monoclinic CoSrAs₂O₇ (P2₁/c, No. 14)
functional: r2SCAN+U
electron occupation of the 2p subshell per oxygen atom: 5.0
centroid of the occupied O 2p PDOS (E_VBM = 0): -3.03 eV

hexagonal ordered W₀.₅Mo₀.₅SeS (P6̄m2, No. 187)
functional: HSE06
calculated band-gap energy: 1.26 eV
measured: W0.5Mo0.5SeS (alloy, P63/mmc): optical gap 1.74 eV (nanostructure, UV-Vis absorbance)

orthorhombic ordered Cd₀.₆Hg₀.₄S₀.₈Te₀.₂ (Imm2, No. 44)
functional: Stillinger-Weber (force field)
min. optical phonon freq. at Γ (imag. as negative): 44.26 cm^-1

tetragonal Zn₄Cu₃Ru (P4/mmm, No. 123)
functional: r2SCAN
L* (CIELAB colour): 81
a* coordinate in CIELAB color space: 0.00
CIELAB b* (+ yellow, − blue): 3
CIELAB chroma: 3

orthorhombic Au₂CaSi (Cmcm, No. 63)
functional: r2SCAN
absorptive part of the interband relative permittivity at 0.5 eV: 86
absorptive part of the interband relative permittivity at 0.75 eV: 40
absorptive part of the interband relative permittivity at 1 eV: 21
absorptive part of the interband relative permittivity at 1.25 eV: 12
absorptive part of the interband relative permittivity at 1.5 eV: 11
absorptive part of the interband relative permittivity at 2 eV: 9.0

rhombohedral Y₃La₅P₈ (R3̄m, No. 166)
functional: HSE06
calculated band-gap energy: 0.00 eV

tetragonal Sc₂PbO₂ (I4/mmm, No. 139), (101) facet
functional: r2SCAN
vacuum work function: 3.91 eV

hexagonal Zn₂Sr₂Sb₂O (P6₃/mmc, No. 194), calculated at 300 K
functional: r2SCAN
median mean free path Λ of thermal energy carriers: 16 nm
median group velocity of heat-carrying phonons: 1.8 km/s
median phonon scattering time for heat-carrying modes: 9.8 ps